{"formula": "monoclinic Sr₂In₂Ga", "sg": "C2/m, no. 12", "xc": "r2SCAN meta-GGA", "shear modulus G [GPa]": 23.2, "elastic modulus [GPa]": 57.5, "Poisson's ratio ν": 0.24, "density [g/cm³]": 5.20, "incompressibility K [GPa]": 36.7, "universal anisotropy index A^U": 0.70}
{"formula": "rhombohedral TlCo₂SnCl₈", "sg": "R-3, no. 148", "xc": "r2SCAN+U+rVV10", "thallium 6s occupation number per atom": 2.0, "Tl 6s-band center vs. VBM (occupied states) [eV]": -4.30, "thallium 6p occupation number per atom": 0.7, "cobalt 3d occupation number per atom": 7.2, "Co 3d-band center vs. VBM (occupied states) [eV]": -4.09, "tin 5s occupation number per atom": 1.5}
{"formula": "tetragonal Rb₂AgF₅", "sg": "P4/mmm, no. 123", "xc": "MGGAC", "calculated E_gap [eV]": 0.00}
{"formula": "cubic TiCo₂Cu", "sg": "Fm-3m, no. 225", "xc": "r2SCAN meta-GGA", "partial DOS of Ti 3d states at E_F per eV and Ti atom": 0.58, "partial DOS of Co 3d states at E_F per eV and Co atom": 0.50, "partial DOS of Cu 3d states at E_F per eV and Cu atom": 0.19}
{"formula": "rhombohedral RbSmO₂", "sg": "R-3m, no. 166", "case": "+0.75% uniaxial deformation along [0001]", "xc": "HSE06 hybrid DFT", "largest atomic spin magnetic moment [Bohr magnetons]": 5.004}
{"formula": "monoclinic Sc₃Au₂Ga₄", "sg": "C2/m, no. 12", "xc": "r2SCAN meta-GGA", "bulk modulus B_0 [GPa]": 101}
{"formula": "tetragonal ordered BaS₀.₂₅Se₀.₇₅", "sg": "P4/mmm, no. 123", "xc": "DFT-LDA", "lowest zone-centre optic mode frequency (negative when imaginary) [1/cm]": 38.88}
{"formula": "CsRbS", "sg": "P42/mmc", "xc": "PET-OMAD-S (machine-learned potential)", "formation energy [eV/atom]": -1.05}
{"formula": "Cd3STe2", "sg": "Imm2", "case": "-1% biaxial strain in the (001) plane", "xc": "DFT (PBEsol)", "hole conductivity effective mass (directional harmonic mean) [m0]": 0.146, "E_strain [meV per atom]": 0.936, "half-trace of the in-plane stress tensor (compression negative) [GPa]": -0.448}
{"formula": "trigonal Ni₂AuIn₂", "sg": "P3m1, no. 156", "xc": "MACE-MPA-0 (machine-learned potential)", "remark": "without LO-TO splitting", "highest-frequency Γ mode without LO–TO splitting [1/cm]": 204}
{"formula": "tetragonal GdPt₃Ge", "sg": "P4mm, no. 99", "case": "same cell size and shape as ScPt₃Ge", "xc": "r2SCAN meta-GGA", "speed of sound (shear waves, polycrystal) [km s⁻¹]": 2.110, "Θ_D (elastic) [K]": 267.3}
{"formula": "NiAs-type BaO", "sg": "P63/mmc", "case": "-2.4% uniaxial strain along [1-100]", "xc": "r2SCAN meta-GGA", "ε_s": 22.8, "expt.": "unstrained BaO (Fm-3m): static permittivity 34 (dielectric measurement up to radio frequencies)"}
{"formula": "hexagonal MgLuZn", "sg": "P-62m, no. 189", "xc": "DFT (PBEsol)", "mean atomic volume [A^3/atom]": 20.8}
{"formula": "monoclinic Sr₃CoRuO₆", "sg": "C2/c, no. 15", "xc": "r2SCAN+U", "elastic constant C46 [GPa]": -5.1}
{"formula": "orthorhombic Y₃Cu₄Sn₄", "sg": "Immm, no. 71", "xc": "r2SCAN meta-GGA", "ε_2 at 3 eV excluding the intraband (Drude) term": 17, "ε_2 at 5 eV excluding the intraband (Drude) term": 8.9}
{"formula": "monoclinic ordered Ga₀.₆Al₀.₄As", "sg": "C2/m, no. 12", "xc": "r2SCAN meta-GGA", "DOS near E_F (about ±0.4 eV) [states/eV per atom]": 0.430}
{"formula": "tetragonal Ta₈Ru (1 1 0)", "sg": "I4/mmm, no. 139", "case": "film thickness 6.9 Å", "xc": "HSE06 hybrid DFT", "vacuum work function [eV]": 4.99}
{"formula": "c-silicon", "case": "O-Bi pair (Oᵢ–Bi_Si)", "xc": "HSE06 hybrid DFT", "E_bind (positive means attraction) for (Bi_Si–Oᵢ)⁺¹ from Bi_Si⁺¹ + Oᵢ⁰ [eV]": -0.05}
{"formula": "BiSe2", "sg": "C2/m", "case": "+1.5% biaxial strain in the (001) plane, other dimensions held", "xc": "PET-MAD-S 1.6+D3(BJ) (machine-learned potential)", "E_strain [meV per atom]": 3.735, "half-trace of the in-plane stress tensor (compression negative) [GPa]": 1.384}
{"formula": "rhombohedral Ag₆PdF₁₂", "sg": "R-3, no. 148", "xc": "r2SCAN meta-GGA", "elastic constant C15 [GPa]": -2.3}
{"formula": "trigonal CaTiTeO₆", "sg": "P312, no. 149", "case": "Ti-on-Te antisite", "xc": "DD-RSH-CAM", "E(0/-2) - E_VBM [eV]": 2.94, "E_CBM - E(0/-2) [eV]": 3.06}
{"formula": "monoclinic Pb₂Cu(BO₃)₂", "sg": "P2₁/c, no. 14", "xc": "r2SCAN meta-GGA", "shear modulus G [GPa]": 27, "elastic modulus [GPa]": 71}
{"formula": "orthorhombic Tl₂Ag₂SnTe₄", "sg": "Fmm2, no. 42", "xc": "r2SCAN + SOC", "SOC-corrected r2SCAN band gap [eV]": 0.43}
{"formula": "orthorhombic CoCuAl", "sg": "Imma, no. 74", "xc": "DFT-LDA", "DOS near E_F (about ±0.2 eV) [states/eV per atom]": 1.061, "spin polarisation in the vicinity of the Fermi level [%]": -61.72, "largest atomic spin magnetic moment [Bohr magnetons]": 0.904}
{"formula": "tetragonal KPdPS₄", "sg": "I4/mcm, no. 140", "xc": "r2SCAN+rVV10", "avg. Bader vol. (K) [Å3]": 20.7, "avg. Bader vol. (Pd) [Å3]": 23.1, "avg. Bader vol. (P) [Å3]": 10.5, "avg. Bader vol. (S) [Å3]": 30.1}
{"formula": "ZnCrO4", "sg": "Cmcm", "xc": "r2SCAN meta-GGA", "V_zz(Zn) [×10²¹ V/m²]": -0.94, "asymmetry parameter η of the Zn EFG tensor": 0.84, "Zn quadrupolar coupling constant C_Q (absolute value) [MHz]": 2.78, "Zn NQR frequency ν_NQR (highest line) [MHz]": 0.754, "V_zz(Cr) [×10²¹ V/m²]": 1.17, "asymmetry parameter η of the Cr EFG tensor": 0.99}
{"formula": "Al2Te3Se2", "sg": "Cm", "xc": "r2SCAN meta-GGA", "mean clamped-ion dielectric constant": 9.866, "n_avg (long-wavelength limit, mean over directions)": 3.141}
{"formula": "Be19B2C9", "sg": "P63mc", "xc": "r2SCAN, quasi-harmonic to first order", "average linear CTE at 300 K (r2SCAN) [10⁻⁶/K]": 7.1, "r²SCAN mean coefficient of linear thermal expansion (CLTE) between 300 and 1000 K [10⁻⁶/K]": 10.9, "Grüneisen γ (300 K, r²SCAN)": 1.32, "α_V B_T (300 K, r²SCAN) [MPa/K]": 4.16}
{"formula": "monoclinic ordered GeSe₀.₅S₀.₅", "sg": "P2₁/m, no. 11", "case": "carriers: electrons", "xc": "HSE06 with spin-orbit coupling where it matters, at 300 K", "density of states effective mass for electrons m_de with the HSE06 hybrid functional [m0]": 1.30}
{"formula": "KNiAsO4", "sg": "R-3", "case": "at 600 K", "xc": "r2SCAN+U", "κ_L along a in a single 100 nm grain [W/m·K]": 2.3, "phonon thermal conductivity in the b direction inside one 100 nm grain [W/m·K]": 2.3, "c-axis lattice thermal conductivity of a single 100 nm grain [W/m·K]": 1.1}
{"formula": "Pd6CuZn", "sg": "P4/mmm", "xc": "r2SCAN meta-GGA", "unscreened free-carrier plasma energy ħω_p [eV]": 6.25, "localised surface plasmon Q factor (−ε_1/ε_2) for 633 nm light": 0.63, "opaque-surface solar absorptance α_sol [%]": 28, "T_vis of a 10 nm film [%]": 24, "spectral width of the hyperbolic regime [eV]": 0.00, "average interband dielectric loss factor ε″ over the 800–2500 nm band": 34}
{"formula": "triclinic CaPS₄", "sg": "P-1, no. 2", "xc": "r2SCAN+rVV10 and r2SCAN", "electron Fröhlich parameter α_e": 2.20, "electron polaron stabilization energy [meV]": 79, "effective mass of the electron polaron [m0]": 2.7, "average longitudinal optical (LO) phonon energy [meV]": 35}